Computed values

When tetragonal Nb3Si is calculated with PBEsol, the superconducting gap is 0.047 meV, the London penetration depth is 110 nm, the coherence length is 720 nm, the Sommerfeld coefficient with phonon enhancement is 7.4 mJ/(K² mol of formula units), the states of both spins at Fermi level is 0.56 per eV per atom and the plasma energy is 2.1 eV. Experiment gives Nb3Si (A15, Pm-3n) a Sommerfeld coefficient of 24 mJ/(mol K²).

We ran PBEsol+SOC on IrGe in Pnma and found that its superconducting gap is 0.55 meV, its gap spread is 66 %, its London penetration depth is 59 nm, its coherence length is 97 nm, its Sommerfeld coefficient with phonon enhancement is 4.9 mJ/(K² mol of formula units) and its states of both spins at Fermi level is 0.58 per eV per atom. Experiment gives it a Sommerfeld coefficient of 3.52 mJ/(mol K²) (below 6 K, from the heat capacity, on a polycrystal).